| compound | space group | system | method | remark | result | lab value |
|---|---|---|---|---|---|---|
| BaYCuFeO5 | P4mm | at 300 K | r²SCAN+U | - | size of cubic forces relative to harmonic forces in per cent for classical thermal motion 18; 4ph percentage of the scattering rate of heat-carrying modes 6; Wigner coherence term as a percentage of total κ_L 7 | - |
| ZrAuZnGa | Pmmm | - | r2SCAN meta-GGA | metallic, and in good metals electrons carry most of the heat | Pugh's ratio B/G 2.24; P-wave velocity V_P 4.41 km s⁻¹; S-wave velocity V_S 2.33 km s⁻¹; mean sound speed 2.60 km s⁻¹; Debye temperature T_D 300 K; minimum phonon thermal conductivity 0.75 W/m-K | - |
| Ba2NiAlN3 | P-1 | - | r2SCAN meta-GGA | - | enthalpy of formation -0.71 eV per atom | - |
| SiSe2 | P21/c | - | r²SCAN+rVV10 with HSE06 band edges | only lower bounds | p-type pinning level above the valence band edge -0.52 eV; depth of the n-type pinning level below E_C -0.23 eV | - |
| SrNb8O14 | Pbam | (1 1 0) slab, a half layer of Sr2O2 termination above Nb | r2SCAN meta-GGA | - | surface energy averaged over both terminations 1.36 J m-2; tensile surface stress averaged over both faces and all in-plane directions -0.7 N/m | - |
| CaBiS2Cl | C2/m | - | r²SCAN+rVV10 | - | E_hull 21 meV per atom; E_coh per atom 3.99 eV per atom; mass density 4.45 g/cm3; formation enthalpy with spin-orbit coupling -1.483 eV per atom | - |
| Zr3RhIr2Zn3 | P-62m | - | r2SCAN meta-GGA | - | Rh–Zn nearest-neighbor distance 2.59 Å; Ir–Zn nearest-neighbor distance 2.69 Å; Zr–Ir nearest-neighbor distance 2.79 Å | - |
| C4H7ClN2Na2O4S | Imma | - | r²SCAN+rVV10 and r²SCAN | - | wavenumber of the most intense infrared band 3294 cm⁻¹; intensity of the strongest IR band 2751 km/mol; combined IR intensity of all vibrational modes 16817 km/mol; frequency of the highest polar LO mode 3588 cm⁻¹ | - |
| Ca2AgAu | Fm-3m | - | WC | - | average DOS within approximately ±0.2 eV of the Fermi level 0.722 states/eV per atom; Fermi-surface average of v_F 6.194 10⁵ m/s | - |
| LaPt4Ga2Al | R-3m | - | r2SCAN meta-GGA | - | magnitude of the Ga quadrupole coupling constant 31.5 MHz; highest zero-field quadrupole resonance frequency of the Ga nuclei 15.7 MHz; V_zz at the Al nucleus -0.03 ×10²¹ V/m² | - |
| ordered Ti2Ga2.5Al0.5 | P4/m | - | r2SCAN meta-GGA | - | bulk modulus 119 GPa | - |
| Pm-3m LuPd(110) on Pm-3m TlBr(110) | - | - | r²SCAN+rVV10 | - | shortest distance across the interface 2.87 Å; interface dipole Δ -0.240 eV | - |
| MgPd on AlN(000-1) | - | - | r²SCAN with HSE06 band edges | this method failed its lab check | n-type Schottky barrier height 2.73 eV; p-type Schottky barrier height 2.88 eV | - |
| PtS2 | R-3m | - | r²SCAN and r²SCAN+rVV10 | - | high-frequency dielectric constant ε_∞ 11.3; vibrational part of the static dielectric constant 0.87; real part of the refractive index 3.35; refractive index anisotropy (Δn) 1.230; normal-incidence reflectance below the band gap 0.292; electronic dipole polarizability 11.0 Å³ per formula unit | - |
| YScGa2N4 | C2/m | - | DFT (PBEsol) | - | V/N 11.3 Å3/atom | - |
| MgPt2In | P4/mmm | - | r2SCAN meta-GGA | - | average DOS within approximately ±0.4 eV of the Fermi level 0.285 states/eV per atom | - |
| ordered Cd0.2Zn0.8Te0.8Se0.2 | Imm2 | F_{Te} defect, 4d site at (0, 0.3, 0.28) | HSE06 hybrid DFT | - | (-/+) CTL above the VBM 1.50 eV; (-/+) CTL below the CBM 0.53 eV | - |
| defect chalcopyrite HgIn2Te4 | I-4 | - | DFT (PBEsol) | - | V/N 34.4 Å3/atom | volume 33.81 Å³/atom (diffraction) |
| cubic Cs2PtCl6(111)/cubic Ge(111) | - | - | r²SCAN+rVV10 with HSE06 band edges | - | valence-band edge of the film above that of the substrate -1.21 eV; conduction-band edge of the film above that of the substrate 1.28 eV | - |
| Ag2ZnSiTe4 | I-42m | holes | HSE06+SOC | - | thermoelectric power at room temperature and a carrier density of 1e+18 cm⁻³ 333 μV K⁻¹; thermoelectric power at room temperature and a carrier density of 1e+19 cm⁻³ 169 μV K⁻¹; thermoelectric power at room temperature and a carrier density of 1e+20 cm⁻³ 96 μV K⁻¹; thermoelectric power at room temperature and a carrier density of 1e+21 cm⁻³ 47 μV K⁻¹ | - |
| ordered Sn0.75Ge0.25S2 | C2 | - | HSE06 hybrid DFT | - | calculated band gap 3.14 eV | - |
| In2TeO6 | P321 | - | r2SCAN meta-GGA | signs depend on the cell's orientation | r41^ion -0.45 pm/V; r11^ion 0.07 pm/V | - |
| LiCuHgSiS4 | I-4 | - | r2SCAN meta-GGA | doubtful: two programs disagree under PBEsol | directionally averaged hole effective mass (harmonic mean) 3.533 m0 | - |
| Rb3LuCl6 | R-3 | - | r²SCAN+rVV10 shifted to the HSE06 gap | - | direct-transition absorption onset at α = 1 × 10⁴ cm⁻¹ 6.63 eV; calculated optical absorption onset relative to E_g 0.11 eV; direct-transition absorption onset at α = 10 × 10⁴ cm⁻¹ 7.20 eV; direct optical absorption coefficient α at λ = 589 nm 0.00 per μm; ideal solar cell efficiency η (thickness L = 0.5 μm, direct absorption) 0.0 % | - |
| LiTlCl4 | C2/m | - | rev-vdW-DF2 | - | enthalpy of formation -1.20 eV per atom | - |
| SrMg4Cu2 | P42/mnm | - | r2SCAN meta-GGA | - | real part of the relative permittivity at 633 nm -19; imaginary part of the dielectric function at 633 nm 15 | - |
| Y2CS | P63/mmc | - | r2SCAN meta-GGA | - | conduction-band effective mass parallel to the ab plane 0.22 m0; electron effective mass m_e* along the c direction 0.64 m0 | - |
| Na2ZnB6O11 | C2/c | - | r2SCAN meta-GGA | - | mean Bader charge on sodium atoms 0.90 e; mean Bader charge on zinc atoms 1.36 e; mean Bader charge on boron atoms 2.43 e; mean Bader charge on oxygen atoms -1.61 e | - |
| TiV15O24 | P1 | - | r²SCAN+U | - | V/N 10.2 Å3/atom | - |
| V4O5F7 | P1 | - | r²SCAN+U | - | E_hull 12 meV per atom; mass density 3.50 g/cm3 | - |
| AgRu7 | P4/mmm | - | GFN1-xTB (tight binding) | - | lowest optical phonon frequency at Γ (imaginary shown as negative) 51.40 cm⁻¹ | - |
| YbMn2Si2 | I4/mmm | - | r2SCAN meta-GGA | - | density of states at the Fermi energy including spin-orbit interaction 0.90 per eV per atom | - |